Simulation summary

* rhodochrosite (MnCO3), at 300 kelvin: r2SCAN+U lattice thermal conductivity 6.7 W/(m K), isotopically pure lattice thermal conductivity 6.7 W/(m K), lattice thermal conductivity in 100 nm grains 5.2 W/(m K), lattice thermal diffusivity 2.6 mm²/s, isochoric heat capacity 2.54 MJ/(m³ K), heat capacity weighted anharmonic linewidth percent of frequency 1.7; vs measured: thermal conductivity = 3.85 W/(m K) (polycrystal, 97% dense, 304 K, measured on a machined disk)
* UNi2P2 in I4/mmm, No. 139, uniaxial [110] strain of +0.75%: DFT (PBEsol) net moment 0.34 μB/atom
* ZrSc3Fe2Pd2 in I4mm: DFT (PBEsol) density of states within about 0.4 eV of the Fermi level 0.562 states/eV per atom, shear modulus (Hill average) 51.64 GPa, Young's modulus (Hill average) 137.6 GPa, highest zone-centre vibration of the computed cell 293.2 cm⁻¹, energy of mixing from Zr2FePd and Sc2FePd in the P4/mmm structure -17.04 meV/atom, Poisson's ratio (Hill average) 0.333
* CuPtCl4 in C2/c: r2SCAN+rVV10 distance to the next valence band of its spin 0.06 eV
* ZrRhPdAu in Pmmm, No. 47: r2SCAN meta-GGA interband ε2 (3 eV) 24, interband ε2 (5 eV) 8.8
* YRh2GaGe in P4/nmm, No. 129, lattice parameters set to YRh2GaSi values: r2SCAN meta-GGA elastic constant C33 217.4 GPa, elastic constant C44 44.65 GPa, Poisson's ratio (Hill average) 0.395, longitudinal speed of sound in a polycrystal 5.133 km/s, transverse speed of sound in a polycrystal 2.143 km/s, elastic Debye temperature 281.1 K
* I-42d MgGeP2(101) on I-42d AgAlS2(101), fit 2: HSE06 hybrid DFT (remark: this method missed its lab check) valence offset (film less substrate) 0.35 eV, conduction offset (film less substrate) -0.75 eV
* LiHfPd6 in P4/mmm, No. 123: r2SCAN meta-GGA nearest neighbours (Li–Pd) 2.76 Å, nearest neighbours (Pd–Pd) 2.77 Å, nearest neighbours (Hf–Pd) 2.78 Å
* TaIrSi in F-43m, No. 216, uniaxial [111] strain of -3%: HSE06 hybrid DFT calculated smallest direct gap 2.087 eV, energy relative to the unstrained cell 16.23 meV/atom, uniaxial stress, positive in tension -9.957 GPa
* CaTi2O4 in Cmcm, No. 63, (130) face: r2SCAN meta-GGA work function 1.61 eV
* CaMg2BiP in P3m1: r2SCAN meta-GGA refractive indices for light polarised (across c) 2.968, refractive indices for light polarised (along c) 3.010
* Y2CoNi3As4 in P-4m2, No. 115: r2SCAN meta-GGA net moment 0.15 μB/atom
* V2Co9Ga in P4/mmm, No. 123: r2SCAN meta-GGA resistivity times mean free path along worst axis 40.3 ×10⁻¹⁶ Ω m², spin polarisation of current -38 %
* NaCaBr2Cl in Cmcm: r2SCAN+rVV10 energy above hull 20 meV/atom, cohesive energy 3.76 eV/atom, density 3.17 g/cm³
* CoNiMn2 in P4/mmm, No. 123: PBEsol+DMFT largest lasting moment of a d shell in the paramagnet 3.471 μB, largest instantaneous moment of a d shell 3.641 μB
* Sc6PtP2S3 in C2/m: r2SCAN meta-GGA resistivity times mean free path along worst axis 38.4 ×10⁻¹⁶ Ω m²
* SrSb2O4 in C2/m, No. 12, at 600 kelvin: r2SCAN+rVV10 frequency below which heat is carried in 100 nm grains (50%) 57 cm-1, frequency below which heat is carried in 100 nm grains (90%) 436 cm-1
* Fe2Rh3Si in Cmmm, No. 65: r2SCAN meta-GGA field gradient Vzz (Si) -0.89 ×10²¹ V/m², field gradient's asymmetry (Si) 0.63
* Hf2Ni3 in I4/mmm, No. 139: r2SCAN meta-GGA plasma frequency 3.70 eV, rms Fermi velocity 3.97 ×10⁵ m/s, resistivity times mean free path 15.2 ×10⁻¹⁶ Ω m², lowest plasma frequency 2.94 eV, highest plasma frequency 4.03 eV, resistivity times mean free path along best axis 12.7 ×10⁻¹⁶ Ω m²
* Ca4Zr3O10 in I4/mmm, No. 139, pressurized to 2 GPa: rigid-ion Morse (force field) volume 14.1 Å³/atom
* AlSb in Pa-3, No. 205: DFT (PBEsol) energy of formation -0.03 eV/atom; vs measured: AlSb (zincblende, F-43m): formation enthalpy = -50.4 kJ/mol (298.15 K)
* Nb2V3Cr in R-3m, No. 166, (01-12) face, top layer half a layer of V, then Nb: r2SCAN meta-GGA work function 3.88 eV
* CrPTe in P213, No. 198: r2SCAN meta-GGA effective density of valence states at 300 K 3.4e+19 per cm³, distance to the next valence band of its spin 0.26 eV, distance to the valence top of the other spin 0.26 eV
* CdZnTiO4 in Cmcm, No. 63: r2SCAN meta-GGA electron mass (along c) 0.56 m_e, electron mass (along a) 0.65 m_e, electron mass (along b) 0.71 m_e
* CsAgSe in Cmcm: HLE17 hole mass (harmonic mean over directions) 1.743 m_e
* glassy Ta3Si2: r2SCAN meta-GGA (remark: a learned potential made the glass) harmonic heat capacity (500 K) 0.200 J/(g K), harmonic heat capacity (600 K) 0.203 J/(g K)
* ordered ScSe0.25S0.75 in Cmmm, No. 65: r2SCAN meta-GGA bulk modulus 100 GPa
* Ba2(Se2O5)(SeO3) in P-1, No. 2: r2SCAN meta-GGA bulk over shear modulus 2.35, longitudinal sound speed 3.10 km/s, transverse sound speed 1.61 km/s, mean sound speed 1.81 km/s, Debye temperature 201 K, minimum lattice thermal conductivity 0.49 W/(m K)
* Y2Au3GaAl4 in P-4m2, No. 115: r2SCAN meta-GGA interband ε2 (3 eV) 13, interband ε2 (5 eV) 7.2
* CaTi4(AsO4)6 in R-3, No. 148: r2SCAN meta-GGA elastic constant (C11) 105 GPa, elastic constant (C12) 13.1 GPa, elastic constant (C13) 48.1 GPa, elastic constant (C33) 142 GPa, elastic constant (C44) 51.2 GPa, elastic constant (C14) -5.8 GPa
* Mg3N2 in Ia-3, No. 206, oxygen-on-nitrogen substitution, 24d site (0.28, 0, 0.25): HSE06 hybrid DFT (remark: further charges may be stable) transition level above valence band (+1/0) 2.72 eV, transition level below conduction band (+1/0) 0.03 eV
* NaLiAg2Cl6 in C2/c, No. 15: r2SCAN+rVV10 plasma frequency 1.74 eV, rms Fermi velocity 4.28 ×10⁵ m/s, resistivity times mean free path 78.1 ×10⁻¹⁶ Ω m², lowest plasma frequency 0.20 eV, highest plasma frequency 2.98 eV, resistivity times mean free path along best axis 27.2 ×10⁻¹⁶ Ω m²